Task: estimate the DFT (PBEsol) result for hexagonal ReB2 (space group P63/mmc) (-1% uniaxial strain along [0001]).
Answer: 300 K lattice-scattering resistivity in the basal plane 11.67 μΩ cm, ρ_c (phonon-limited, 300 K) 2.725 μΩ cm, electron-phonon coupling strength λ 0.213 and electronic mean free path ℓ at 300 K 18.98 nm

Q: What does DFT (r2SCAN) give for fcc Al (-1% uniaxial strain along [001])?
A: The 300 K lattice-scattering resistivity in the basal plane is 2.080 μΩ cm, the ρ_c (phonon-limited, 300 K) is 2.086 μΩ cm, the electron-phonon coupling strength λ is 0.367 and the electronic mean free path ℓ at 300 K is 27.88 nm.
As measured, unstrained Al (Fm-3m) has a resistivity of 2.8 μΩ cm (293 K), a resistivity of 2.65 μΩ cm (polycrystal, 293 K, handbook value) and an electron–phonon coupling constant of 0.4 (approximate).

Task: estimate the DFT (PBEsol) result for α-Zr (+1% biaxial strain in the (0001) plane).
Answer: 300 K lattice-scattering resistivity in the basal plane 53.15 μΩ cm, ρ_c (phonon-limited, 300 K) 45.41 μΩ cm and electronic mean free path ℓ at 300 K 3.117 nm
Experiment gives unstrained Zr (hcp, P63/mmc) a resistivity of 40 μΩ cm (293 K). Experiment gives unstrained Zr (hexagonal, P63/mmc) a resistivity of 40 μΩ cm (273 K).

Q: What does DFT (PBEsol) give for B32 AlLi (-1% biaxial strain in the (001) plane)?
A: The 300 K lattice-scattering resistivity in the basal plane is 34.47 μΩ cm, the ρ_c (phonon-limited, 300 K) is 29.71 μΩ cm, the electron-phonon coupling strength λ is 0.274 and the electronic mean free path ℓ at 300 K is 12.58 nm.
When unstrained AlLi (Fd-3m) is measured, the resistivity is 27 μΩ cm (295 K) and the resistivity is 21 μΩ cm (295 K).

Q: What does DFT (PBEsol) give for fcc Ti (+1.6% biaxial strain in the (111) plane, other dimensions held)?
A: The 300 K lattice-scattering resistivity in the basal plane is 39.56 μΩ cm, the ρ_c (phonon-limited, 300 K) is 40.23 μΩ cm, the electron-phonon coupling strength λ is 1.206 and the electronic mean free path ℓ at 300 K is 1.553 nm.
When unstrained Ti (P63/mmc) is measured, the resistivity is 45.35 μΩ cm (single crystal, in the basal plane, 273 K), the resistivity is 48 μΩ cm (single crystal, along c, 273 K) and the electron–phonon coupling constant is 0.38 (empirical, from tunnelling, Tc and specific heat).

Task: estimate the DFT (PBEsol) result for CsCl-type RuZr (+3% biaxial strain in the (001) plane).
Answer: 300 K lattice-scattering resistivity in the basal plane 8.557 μΩ cm, ρ_c (phonon-limited, 300 K) 7.813 μΩ cm, electron-phonon coupling strength λ 0.202 and electronic mean free path ℓ at 300 K 26.41 nm

Task: estimate the DFT (r2SCAN) result for hcp Hf (space group P6_3/mmc, No. 194).
Answer: 300 K lattice-scattering resistivity in the basal plane 27.92 μΩ cm, ρ_c (phonon-limited, 300 K) 26.55 μΩ cm, electron-phonon coupling strength λ 0.384 and electronic mean free path ℓ at 300 K 5.522 nm
As measured, Hf (P63/mmc) has a resistivity of 32 μΩ cm (hexagonal, single crystal, in the basal plane, 273 K), a resistivity of 32.7 μΩ cm (hexagonal, single crystal, along c, 273 K) and an electron–phonon coupling constant of 0.34 (by McMillan's formula, from Tc and Debye temperature, mu* = 0.13).

Task: estimate the DFT (PBEsol) result for H-phase AlTi2N (+2.4% biaxial strain in the (0001) plane, other dimensions held).
Answer: 300 K lattice-scattering resistivity in the basal plane 19.63 μΩ cm, ρ_c (phonon-limited, 300 K) 26.56 μΩ cm, electron-phonon coupling strength λ 0.294 and electronic mean free path ℓ at 300 K 7.516 nm
Measurements on unstrained AlTi2N (MAX phase, P63/mmc) find a resistivity of 25 μΩ cm (300 K, residual resistivity ratio 8.5). Measurements on unstrained AlTi2N (P63/mmc) find a resistivity of 34.3 μΩ cm (300 K, residual resistivity ratio 2.8).